First-principles data

Ruddlesden-Popper Ba2SnO4 (I4/mmm), Al on Sn's site
functional: r2SCAN with HSE06 band edges
remark: further charges may be stable
acceptor ionization energy (0/-): 1.35 eV
(0/-) acceptor level below the conduction band: 3.02 eV

tetragonal SnGa2Ir4Sr4Ge (I4mm)
functional: DFT (PBEsol)
ΔHf: -0.52 eV per atom

rhombohedral AlZnSbTe (R3m)
functional: r2SCAN+rVV10
bulk modulus K: 54 GPa

rhombohedral CrSbSe2 (R-3m), 121Sb nuclear gamma resonance (NGR) spectrum
functional: DFT (r2SCAN)
δIS (Sb, rel. to InSb): -5.38 mm/s
Mössbauer quadrupole coupling of antimony: -10.08 mm/s
Vzz(Sb): 23.0 ×10²¹ V/m²
EFG asymmetry parameter η at the Sb site: 0.00

tetragonal ZrPbO4 (I41md), p-type carriers
functional: HSE06 with spin–orbit coupling
S (900 K, doping 1e+18 cm⁻³): 759 μV K⁻¹
S (900 K, doping 1e+19 cm⁻³): 561 μV K⁻¹
S (900 K, doping 1e+20 cm⁻³): 366 μV K⁻¹
S (900 K, doping 1e+21 cm⁻³): 199 μV K⁻¹

rhombohedral Ni2BiSmO6 (R3)
functional: r2SCAN+U
size of the spin moment μS per nickel atom with spin-orbit interaction, neglecting 4f moments: 1.68 Bohr magnetons

orthorhombic MnCoMg14O16 (Pmmm)
functional: r2SCAN+U
largest on-site spin moment (sphere-integrated): 4.13 Bohr magnetons

tetragonal Mo4TiNb3 (P4/mmm)
functional: MACE-MPA-0 (machine-learned potential)
G_VRH: 52.38 GPa
VRH Young's modulus: 145.6 GPa
elastic constant C11: 399.4 GPa
elastic constant C12: 131.2 GPa
elastic constant C13: 132.4 GPa
elastic constant C33: 399.5 GPa

orthorhombic CuPt2Pd2 (Immm)
functional: DFT (r2SCAN)
elastic modulus c44: 68.4 GPa
elastic modulus c55: 33.3 GPa
elastic modulus c66: 80.8 GPa

monoclinic CuOHBr (P21/c)
functional: HSE06+D3
largest local moment: 0.70 Bohr magnetons
saturation magnetization: 0.00 T
min(E_non-FM) − EFM: -2 meV per magnetic atom

NaHoSiO4 (Pnma)
functional: r2SCAN shifted to the HSE06 gap
index of refraction along a at a wavelength of 589 nm: 1.70
refractive index n along [010] at λ = 589 nm: 1.68
refractive index along the c axis at 589 nm: 1.67

monoclinic SnPb2Cl8 (C2/m)
functional: r2SCAN+rVV10 shifted to the HSE06 gap
long-wavelength index of refraction: 2.03
ion-clamped dielectric constant: 4.11
index of refraction at 589 nm: 2.10
birefringence Δn at long wavelengths: 0.044
birefringence Δn at 589 nm: 0.055
reciprocal dispersive power: 17

Hf3PtAl3Ge2 (P-62m), (10-10) surface, 17.6 Å film
functional: r2SCAN+SOC
remark: doubtful: it includes the strain energy of another functional's geometry
surface energy γ: 1.35 J/m^2

tetragonal NbTaSi2As2 (101) (P4mm), terminated by As over Si
functional: DFT (r2SCAN)
work function φ: 5.02 eV

MnO2 (I4/m)
functional: hybrid DFT (HSE06)
largest local moment: 2.58 Bohr magnetons
saturation magnetization: 0.00 T
min(E_non-FM) − EFM: -24 meV per magnetic atom
lab value: MnO2 (P42/mnm): ordered moment 2.34 μB (for Mn)

tetragonal CSe2 (P42/mnm)
functional: HSE06+D3
remark: doubtful
directionally averaged hole effective mass (harmonic mean): 0.930 m₀

hexagonal MnEuOS (P63mc)
functional: DFT (r2SCAN)
nearest-neighbour bond length d(Mn–O): 1.93 angstrom
nearest-neighbour bond length d(Eu–O): 2.38 angstrom
nearest-neighbour bond length d(Mn–S): 2.42 angstrom

monoclinic Sb4As3Se (Pm)
functional: r2SCAN+rVV10
Vzz(Se): 7.89 ×10²¹ V/m²
EFG asymmetry parameter η at the Se site: 0.89

trigonal ScGdCs2S4 (P-3m1)
functional: r2SCAN+rVV10
volume per atom: 27.3 Å^3/atom

tetragonal Pb2NiCoZr2 (P-4m2)
functional: optB88-vdW
DOS within ~0.2 eV of EF: 0.981 states/eV per atom
spin polarization P close to the Fermi level: -42.14 %
maximum atom-resolved spin moment: 0.558 Bohr magnetons

monoclinic ScB3O6 (C2)
functional: DFT (r2SCAN)
bulk modulus K: 80 GPa

Fe2GaAl (I4/mmm)
functional: DFT (r2SCAN)
volume per atom: 12.9 Å^3/atom

orthorhombic TiBa3P3 (Cmce)
functional: r2SCAN+rVV10
Vzz(Ti): -1.93 ×10²¹ V/m²
EFG asymmetry parameter η at the Ti site: 0.26
unsigned quadrupole coupling constant (QCC) of Ti: 11.6 MHz
maximum titanium nuclear quadrupole resonance (NQR) frequency: 2.46 MHz

orthorhombic GaCaSrSi (Amm2)
functional: DFT (r2SCAN)
lightness (L*): 73
CIELAB a* (+ red, − green): 5
CIE b*: 2
CIE 1976 a,b chroma: 5